## CdInSr in P6<sub>3</sub>/mmc
r2SCAN results
ΔE<sub>f</sub>: -0.49 eV atom⁻¹

## SbTcTi in I4/mmm
r2SCAN results
ΔE<sub>f</sub>: -0.45 eV atom⁻¹

## Cu<sub>2</sub>MoTi in Pmmm
r2SCAN results
ΔE<sub>f</sub>: 0.09 eV atom⁻¹

## PbS<sub>2</sub>Ta in P6<sub>3</sub>/mmc
r2SCAN+rVV10 results
flat-surface absorptance averaged over the solar spectrum: 51 %
−Re(ε)/Im(ε) at a wavelength of 633 nm: 0.00
power reflection coefficient at 633 nm: 37 %
visible light transmittance of a film 10 nm thick: 45 %
633 nm reflectivity contrast between light polarizations: 17 points
E<sub>p</sub>,mid/E<sub>p</sub>,max of the three principal plasma energies: 1

## C<sub>2</sub>TaV in P-6m2
r2SCAN results
average volume per atom: 11.9 Å^3/atom

## ordered Ge<sub>0.875</sub>Si<sub>0.125</sub> in Pmn2<sub>1</sub>, neutral Si<sub>Ge</sub> defect (site 5 of 7), calculated in a cell of 32 atoms
r2SCAN results
calculated widest band gap in the vicinity of the Fermi level: 0.260 eV
calculated highest occupied to lowest unoccupied eigenvalue gap: 0.260 eV

## CHfNZr in P4/mmm
r2SCAN results
remark: without LO-TO splitting
maximum zone-center phonon frequency (no LO-TO splitting): 541 cm-1

## zinc-blende CdS in F-43m, +2% biaxial strain in the (111) plane
r2SCAN results
calculated direct band gap: 1.412 eV
measured: unstrained CdS (cubic, F-43m): band gap = 2.5 eV (298 K)

## NbS<sub>4</sub>W in P-6m2
GFN1-xTB (tight binding) results
compression modulus: 57 GPa

## Al<sub>2</sub>BaS<sub>2</sub>Se<sub>2</sub> in Cccm
HSE06 results
calculated E<sub>g</sub> (direct): 4.34 eV
mass per unit volume: 3.55 g/cm^3
signed distance to the hull of all other phases (positive above): 5 meV per atom

## B<sub>2</sub>CaO<sub>4</sub>-I, compare: structure
RPBE results
volume calculated with the RPBE functional: 12.02 Å^3/atom
ΔE<sub>f</sub> (RPBE): -2.574 eV atom⁻¹
measured: volume = 10.98 Å³/atom (diffraction), formation enthalpy = -2077 kJ/mol (298 K)

## Li<sub>3</sub>Sb<sub>2</sub>Y in P-3m1
HSE06 results
calculated E<sub>g</sub> (direct): 1.36 eV